{"compound": "CNCl", "space_group": "Pmmn", "method": "r2SCAN meta-GGA", "main component Vzz of the chlorine EFG tensor [10²¹ V/m²]": 41.40, "EFG asymmetry parameter η at Cl": 0.01, "³⁵Cl nuclear quadrupole resonance frequency [MHz]": 40.90, "CQ(³⁵Cl) [MHz]": 81.79}
{"compound": "Ta2ZnB2", "space_group": "I4/mmm", "system": "no spin", "method": "r2SCAN meta-GGA", "volumetric mass density [g/cc]": 11.76, "E_coh per atom [eV atom⁻¹]": 5.67, "Fermi-level density of states [per eV per atom]": 0.72}
{"compound": "MnCl2·2H2O", "space_group": "C2/m", "method": "r²SCAN+rVV10", "net spin moment [μB per atom]": 0.00}
{"compound": "sodium fluoride (NaF)", "space_group": "P42/m", "experiment": "NaF (Fm-3m): volume = 12.49 Å³/atom (341 K, diffraction)", "method": "r²SCAN+rVV10", "average volume per atom [Å³ per atom]": 13.6}
{"compound": "ordered Ga0.5Al0.5N", "space_group": "P4/mmm", "system": "at 10 gigapascals", "method": "DFT (PBEsol)", "relative volume change [%]": -3.657}
{"compound": "CrSbF8", "space_group": "Cmcm", "method": "r²SCAN+U", "ΔEf [eV atom⁻¹]": -2.65}
{"compound": "CsSnAs", "space_group": "P63mc", "method": "PBEsol+D3(BJ)", "directional harmonic mean hole mass ⟨1/mh*⟩⁻¹ [mₑ]": 0.227, "Voigt–Reuss–Hill shear modulus [GPa]": 18.16, "Young's modulus (Voigt–Reuss–Hill average) [GPa]": 45.57, "single-crystal elastic constant C11 [GPa]": 51.77, "single-crystal elastic constant C12 [GPa]": 21.73}
{"compound": "Ni3Y2S2", "space_group": "R-3m", "method": "MACE-MPA-0 (machine-learned potential)", "bulk modulus B [GPa]": 75}
{"compound": "EuNi12B6", "space_group": "R-3m", "method": "r2SCAN meta-GGA", "maximum local moment m_max [μ_B]": 6.67, "magnetisation μ0M [T]": 0.00, "magnitude of the spin polarization at the Fermi level [%]": 0.0, "energy gain of the FM state over the most stable alternative spin configuration [meV per magnetic atom]": -3}
{"compound": "MoBe3B2", "space_group": "P6/mmm", "method": "a learned potential, which relaxed it where DFT didn't", "MLIP-optimized volume [Å³ per atom]": 8.00, "MLIP formation energy of the MLIP-relaxed structure [eV atom⁻¹]": -0.074, "energy above the convex hull after relaxation with a machine-learned potential alone [meV per atom]": 153}
{"compound": "SrAuO2", "space_group": "P4/mmm", "method": "r²SCAN+rVV10", "transparency bandwidth above the lowest plasmon energy [eV]": 0.11, "hyperbolic bandwidth [eV]": 1.90, "C* (CIE L*C*h)": 39, "color coordinate L*": 65, "a* (CIE 1976 L*a*b*)": 37, "color coordinate b*": 13}
{"compound": "Nb6GeSb", "space_group": "Pm-3", "method": "r2SCAN meta-GGA", "volumetric mass density [g/cc]": 8.79, "decomposition energy (negative if stable) [meV per atom]": 40, "E_coh per atom [eV atom⁻¹]": 5.96, "Fermi-level density of states [per eV per atom]": 1.23}